1. YSCl (Pmmn, No. 59): MACE-MPA-0+D3(BJ) (machine-learned potential) mean atomic volume 26 Å³ per atom
2. BiPO₄ (bismuth orthophosphate) (I4₁/amd, No. 141): DFT-r2SCAN mean atomic volume 13 Å³ per atom; vs measured: BiPO4 (P21/m): volume = 13.44 Å³/atom (diffraction)
3. NiNp₃O₁₀ (P1̄, No. 2): r2SCAN+U mean atomic volume 14 Å³ per atom
4. K2NiF4-type distrontium titanate, biaxial ε∥ = +0.5%, (001) plane: vdW-DF-cx mean atomic volume 14 Å³ per atom; vs measured: unstrained Sr2TiO4 (I4/mmm): volume = 13.58 Å³/atom (diffraction)
5. ordered Ba₀.₅Ca₀.₅Te (P6₃/mmc, No. 194): r2SCAN+rVV10 mean atomic volume 37 Å³ per atom
6. Sc₂Ti₂SiGe (Imma, No. 74): DFT-r2SCAN mean atomic volume 18 Å³ per atom
7. Ca₃Cu₁₂NiSn₁₆O₄₈ (Fmm2, No. 42): DFT-HSE06 mean atomic volume 11 Å³ per atom
8. Hf₁₀B₅Se₆ (P3̄m1, No. 164): DFT-r2SCAN mean atomic volume 18 Å³ per atom
9. La₄GeN₃ (P2₁/m, No. 11): DFT-r2SCAN mean atomic volume 21 Å³ per atom
10. Mg₄PtCu (I422, No. 97): DFT-r2SCAN mean atomic volume 18 Å³ per atom
11. full-Heusler YPd₂Sn: DFT-PBEsol mean atomic volume 19 Å³ per atom; vs measured: volume = 18.81 Å³/atom (diffraction)
12. Ga2TeS (P63mc), at 3 GPa: r2SCAN+D3(BJ) mean atomic volume 24 Å³ per atom
13. Lu₂O₂Te (P3̄m1, No. 164): DFT-r2SCAN mean atomic volume 18 Å³ per atom
14. Hg₂CdS₃ (Cmc2₁, No. 36): r2SCAN+rVV10 mean atomic volume 25 Å³ per atom
15. Ga2AlN2P (P3m1), at 10 GPa: DFT-r2SCAN mean atomic volume 13 Å³ per atom
16. HfTiNbSn (P4mm, No. 99), biaxial ε∥ = +0.8%, (001) plane: PET-OMAD-S (machine-learned potential) mean atomic volume 19 Å³ per atom